Simulation summary

monoclinic Ag2HgGeTe3Se [Cm, #8] was studied in HSE06 + SOC, where its undoped Seebeck coefficient (300 K) equals -270 μV/K, its undoped Seebeck coefficient (600 K) equals -201 μV/K and its undoped Seebeck coefficient (900 K) equals -164 μV/K.
TlIn2IO8 [Cmmm] was studied in r2SCAN shifted to the HSE06 gap, where its refractive index at 589 nm (along a) equals 2.24, its refractive index at 589 nm (along b) equals 2.06 and its refractive index at 589 nm (along c) equals 2.15.
Within RS-DDH, trigonal Cs3NaMoWO8 [P3m1, #156] (+1% biaxial strain in the (0001) plane) is found to have a calculated smallest direct gap of 7.997 eV.
Measurements on BiPO4 (P21/c) find a band gap of 3.87 eV (powder, diffuse reflectance). monazite-type BiPO4 was studied in r2SCAN meta-GGA, where its calculated band gap equals 4.44 eV.
Within HSE06 hybrid DFT, rhombohedral Rb3LuCl6 [R-3, #148] is found to have a calculated least direct gap of 6.52 eV and a calculated band gap with spin-orbit coupling of 6.48 eV.
Within r2SCAN meta-GGA, monoclinic Ba4Pt2Ga3 [C2/m, #12] is found to have an elastic constant (C46) of -5.7 GPa.
Within r2SCAN meta-GGA, RbMnZrS3 [Cmcm] is found to have a states at the Fermi level of 0.22 per eV per atom.
Within r2SCAN+U and PBEsol+U, tetragonal Cu2FeSnS4 [P-42m, #111] is found to have an electronic permittivity of 11.5, an ionic permittivity of 2.00, a refractive index of 3.39, a birefringence of 0.002, a reflectance below the gap of 0.296 and an electronic polarisability of 29.6 Å³ per formula unit.